Simulation summary

[DFT-PBEsol] hexagonal chromium disilicide, [11-20] axis strained uniaxially by +4.5%: lowest optical-branch frequency at the BZ center (negative for an imaginary mode) = 196.5 cm⁻¹
[DFT-PBEsol] Cr₂CuRuNi₂Ga₂ [C222, orthorhombic] (remark: not the ground state): lowest optical-branch frequency at the BZ center (negative for an imaginary mode) = 79.69 cm⁻¹
[PET-OMat-S (machine-learned potential)] TiNb2Cd [P42/mmc]: lowest optical-branch frequency at the BZ center (negative for an imaginary mode) = 73.29 cm⁻¹
[DFT-PBEsol] mercury selenide [R3m, rhombohedral], in the CdSe lattice: lowest optical-branch frequency at the BZ center (negative for an imaginary mode) = 14.72 cm⁻¹
[DFT-PBEsol] SrLa2SnO6 [R-3], -4.5% uniaxial strain along [11-20]: lowest optical-branch frequency at the BZ center (negative for an imaginary mode) = 94.87 cm⁻¹, average electronic part of the relative permittivity = 4.390, polarization-averaged long-wavelength refractive index = 2.095
[PET-MAD-S 1.6 (machine-learned potential)] BaCu₂Al [R-3m, rhombohedral], +2.25% strain along [0001], no Poisson relaxation (remark: doubtful: a control may not isolate what it is meant to, or may not be quite as described): lowest optical-branch frequency at the BZ center (negative for an imaginary mode) = 50.11 cm⁻¹
[r2SCAN+D4] LiTlS [P3m1, trigonal], strained +1.12% in shear between [0001] and [1-100]: lowest optical-branch frequency at the BZ center (negative for an imaginary mode) = 102.6 cm⁻¹, average electronic part of the relative permittivity = 6.225, polarization-averaged long-wavelength refractive index = 2.495
[r2SCAN+D3(BJ)-ATM] YInSe3 [Pnma]: lowest optical-branch frequency at the BZ center (negative for an imaginary mode) = -41.33 cm⁻¹, average electronic part of the relative permittivity = 9.111, polarization-averaged long-wavelength refractive index = 3.018
[PET-OMat-S (machine-learned potential)] Nb₄Ni [Fmmm, orthorhombic]: lowest optical-branch frequency at the BZ center (negative for an imaginary mode) = 70.96 cm⁻¹
[MACE-MPA-0 (machine-learned potential)] CdTlGaSe₂Te₂ [C2, monoclinic]: lowest optical-branch frequency at the BZ center (negative for an imaginary mode) = 37.80 cm⁻¹
[DFT-HSE06] ScMnCuPt [F-43m]: lowest optical-branch frequency at the BZ center (negative for an imaginary mode) = 93.52 cm⁻¹
[DFT-HSE06] Ca₂AuCuP₂ [P-6m2, hexagonal], (10-10) in-plane biaxial strain of +1%: lowest optical-branch frequency at the BZ center (negative for an imaginary mode) = 74.07 cm⁻¹
[DFT-HSE06] ZnSnPAs [R3m, rhombohedral]: lowest optical-branch frequency at the BZ center (negative for an imaginary mode) = 59.30 cm⁻¹
[DFT-PBEsol] In3GaP3As [Pmm2]: lowest optical-branch frequency at the BZ center (negative for an imaginary mode) = 51.64 cm⁻¹, mean κ_lat (T = 300 K) = 20.99 W m-1 K-1, mean phonon thermal conductivity κph at 300 K, excluding phonon-isotope scattering = 21.15 W m-1 K-1
[MACE-MPA-0 (machine-learned potential)] scandium vanadate [I4₁/amd, tetragonal], in the DyVO₄ lattice: lowest optical-branch frequency at the BZ center (negative for an imaginary mode) = -142.9 cm⁻¹
[PET-MAD-S 1.6 (machine-learned potential)] CsLiSnBr₄Cl₂ [C2, monoclinic], (001) in-plane biaxial strain of -1%: lowest optical-branch frequency at the BZ center (negative for an imaginary mode) = 29.86 cm⁻¹
[DFT (LDA)] Ba2AgO3 [Immm]: lowest optical-branch frequency at the BZ center (negative for an imaginary mode) = 91.85 cm⁻¹
[DFT-PBEsol] α-PbO2-type germanium dioxide, (001) in-plane biaxial strain of +0.75%: lowest optical-branch frequency at the BZ center (negative for an imaginary mode) = 185.7 cm⁻¹, average electronic part of the relative permittivity = 4.641, polarization-averaged long-wavelength refractive index = 2.154; vs experiment: unstrained GeO2 (P42/mnm): electronic permittivity 4.1 (in the basal plane); unstrained GeO2 (amorphous): refractive index 1.61 (at 587.1 nm)
[MACE-MPA-0 (machine-learned potential)] LaZrCo₂ [P4/mmm, tetragonal]: lowest optical-branch frequency at the BZ center (negative for an imaginary mode) = 45.45 cm⁻¹
[PET-MAD-S 1.6 (machine-learned potential)] AgHg₂GaSe₂S₂ [Cm, monoclinic], in the AgHg₂InSe₂S₂ lattice: lowest optical-branch frequency at the BZ center (negative for an imaginary mode) = 20.53 cm⁻¹
[rVV10] Ni2Al2Se5 [P-3m1] (remark: not the ground state; doubtful): lowest optical-branch frequency at the BZ center (negative for an imaginary mode) = 17.70 cm⁻¹
[DFT-PBEsol] Al₃NPAs [P3m1, trigonal], [1-100] axis strained uniaxially by +1%: lowest optical-branch frequency at the BZ center (negative for an imaginary mode) = 47.21 cm⁻¹
[DFT-r2SCAN] ordered Hg₀.₅Mg₀.₅Se [Pmc2₁, orthorhombic], (001) in-plane biaxial strain of +3.6%: lowest optical-branch frequency at the BZ center (negative for an imaginary mode) = 21.98 cm⁻¹
[MACE-MPA-0 (machine-learned potential)] tricobalt nitride [P6₃22, hexagonal], [0001] axis strained uniaxially by +0.75%: lowest optical-branch frequency at the BZ center (negative for an imaginary mode) = 109.1 cm⁻¹